With r2SCAN, we obtain for NaBaP3O9 in P2_12_12_1 (T = 300 K) a cutoff frequency for 50% of the phonon heat transport in 100 nm grains of 39 1/cm.
Calculations on the Hf3IrAu2Al3(10-10) surface in P-62m (11.6 Å thick film) with HSE06 (remark: doubtful: it includes the strain energy of another functional's geometry) yield a surface energy per unit area of 2.0 J m-2.
Calculations on Al-site Si (site 1 of 3) in Ga3Al3P5Sb in P3m1 (1 in every 9 substituted) with r2SCAN+SOC (remark: doubtful: it includes the strain energy of another functional's geometry) yield a substitution energy E_sub of 2.1 eV.
Calculations on Sr3RhO5 in Pnma with r2SCAN yield a largest atomic magnetic moment of 0.52 μ_B, a spontaneous magnetization of 0.00 T and an energy of the lowest non-ferromagnetic order relative to the ferromagnetic state of -8 meV per magnetic atom.
Calculations on cesium ruthenate (Cs2RuO4) in Pnma with r2SCAN shifted to the HSE06 gap yield a static refractive index n(0) of 1.85, a high-frequency dielectric constant of 3.42, an optical constant n at 589 nm of 1.91, a static electronic birefringence of 0.030, a birefringence Δn at 589 nm of 0.034 and a direct absorption edge (α = 1 μm⁻¹) of 2.72 eV.
With r2SCAN+U, we obtain for monoclinic FePO4·2H2O a dNN(H–O) of 0.98 Å, a dNN(P–O) of 1.54 Å and a dNN(Fe–O) of 1.97 Å.
Calculations on GaSF in Pnnm with r2SCAN+rVV10 yield a F 2p electron count per atom (filled states) of 5.6 and a normalized first moment of the occupied F 2p projected density of states about the VBM of -2.99 eV.
With r2SCAN, we obtain for LaYMg4Cd2 in P4/mmm a density of states within about 0.4 eV of the Fermi energy of 0.399 states/eV per atom, a Voigt–Reuss–Hill shear modulus of 28.13 GPa, a Young's modulus (Voigt–Reuss–Hill average) of 69.90 GPa, an elastic stiffness c11 of 88.12 GPa, an elastic stiffness c12 of 16.75 GPa and an elastic stiffness c13 of 31.61 GPa.
Calculations on Ca3Mg4Sn4 in Immm with r2SCAN yield a C11 of 86.2 GPa, a C12 of 35.9 GPa, a C13 of 16.4 GPa, a C22 of 69.2 GPa, a C23 of 22.4 GPa and a C33 of 99.5 GPa.
Calculations on the AsS2(11-1) surface in P2_1 (S termination above AsS, from the bulk band edges) with r2SCAN+rVV10 yield a surface EA of 4.2 eV.
With an optimally tuned hybrid (PBE-based, with a spin-orbit correction), we obtain for Lu2MoO6 in C2/c a calculated Eg^dir − Eg (optimally tuned hybrid) of 0.00 eV.
Calculations on PtZnGa in P42/mmc with r2SCAN yield a bandgap calculated with spin–orbit coupling (SOC) of 0.00 eV.
With r2SCAN, we obtain for hexagonal Laves phase YRu2 a C11 of 240 GPa, a C12 of 174 GPa, a C13 of 132 GPa, a C33 of 237 GPa and a C44 of 40.1 GPa.
With r2SCAN+rVV10, we obtain for VOI2Br in C2/m an atomic volume of 27 Å^3/atom.
Calculations on BaRhPtIn2 in P4/nmm with r2SCAN yield a formation energy of -0.7 eV per atom.
With r2SCAN, we obtain for CaAg in Cmcm a D(EF) of 0.62 per eV per atom.
Calculations on orthorhombic distrontium silicide with r2SCAN yield a Pugh ratio (K/G) of 1.64, a P-wave velocity VP of 4.06 km/s, a transverse sound velocity of 2.35 km/s, a vm of 2.61 km/s, a ΘD of 242 K and a minimum lattice thermal conductivity κ_min of 0.47 W m-1 K-1.
Calculations on HgInSeBr in P3m1 with r2SCAN+rVV10 yield a dNN(In–Se) of 2.63 Å, a dNN(Hg–In) of 2.65 Å and a dNN(Hg–Br) of 2.85 Å.
With r2SCAN, we obtain for TbNi2Ge2 in I4/mmm a Tb root mean square displacement (1D RMSD) at 298 K of 0.079 Å, a Ni root mean square displacement (1D RMSD) at 298 K of 0.096 Å and a Ge root mean square displacement (1D RMSD) at 298 K of 0.085 Å.
With r2SCAN, we obtain for Be2Zn4S2Te3Se in C2 a crystal density of 4.967 g/cc, a nearest-neighbor distance averaged over all atoms of 2.381 Å, an a-axis length of 5.634 Å, a lattice parameter b of 16.97 Å, a cell parameter along the c axis of 5.632 Å and a β angle of the conventional unit cell of 90.37 °.
With PBEsol, we obtain for rutile germanium dioxide a bulk modulus B of 230 GPa. As measured, it has a bulk modulus of 259 GPa (single crystal, ultrasonics).
With r2SCAN + SOC, we obtain for Zr3Co6Ga2 in Im-3m a mL(Zr) with spins along the a direction of -0.004 μ_B and a mL(Co) with spins along the a direction of 0.066 μ_B.
Calculations on Ac2(CN2)NCl in Cmmm with r2SCAN yield an electric field gradient Vzz at C of -3.99 ×10²¹ V/m², an EFG asymmetry parameter η at the C site of 0.06, an electric field gradient Vzz at Cl of 1.79 ×10²¹ V/m², an EFG asymmetry parameter η at the Cl site of 0.23, a magnitude of e²qQ/h at the Cl site of 3.54 MHz and a maximum chlorine nuclear quadrupole resonance (NQR) frequency of 1.79 MHz.
With TASK, we obtain for a neutral Fe-on-Pt antisite in Zr2FePtSb2 in I-42d (24-atom cell) (remark: doubtful) a net spin magnetic moment per cell of 2.002 μ_B.
Calculations on LaIrSb in P-62m with r2SCAN yield an electric field gradient Vzz at La of -5.85 ×10²¹ V/m², a magnitude of e²qQ/h at the La site of 29.2 MHz, a maximum lanthanum nuclear quadrupole resonance (NQR) frequency of 6.21 MHz, an electric field gradient Vzz at Sb of 13.4 ×10²¹ V/m² and an EFG asymmetry parameter η at the Sb site of 0.22.
With r2SCAN, we obtain for Nb3Fe8Al in P3m1 a spontaneous magnetization of 1.17 T and a spin polarization P at the Fermi energy of 29 %.
Calculations on LaHf2Ir2 in I4/mmm with r2SCAN yield a position of the reflectivity dip of 420 nm and a reflectance at the dip of 42 %.
Calculations on BaSrIn2Ge2 in P-3m1 with r2SCAN yield a ρλ along the worst axis of 26.8 ×10⁻¹⁶ Ω m².
With r2SCAN+rVV10 with HSE06 band edges, we obtain for the rhombohedral CuAlO2 (01-12)/orthorhombic Cs2Se3 (010) heterointerface a band offset VBM(film) − VBM(substrate) of 0.0199 eV and a band offset CBM(film) − CBM(substrate) of 1.88 eV.
With r2SCAN+U, we obtain for RaPuF6 in R-3m a distance to the convex hull of 59 meV per atom and a crystal density of 4.28 g/cc.
Calculations on YTeS in Immm with r2SCAN+rVV10 yield a position of the reflectivity dip of 450 nm and a reflectance at the dip of 25 %.
Calculations on Ga on Ge's site in GeSb2Te4 in R3m (in the growth that favours it most) with r2SCAN+rVV10 with HSE06 band edges (remark: further charges may be stable) yield a formation energy with the Fermi level at midgap of 0.33 eV.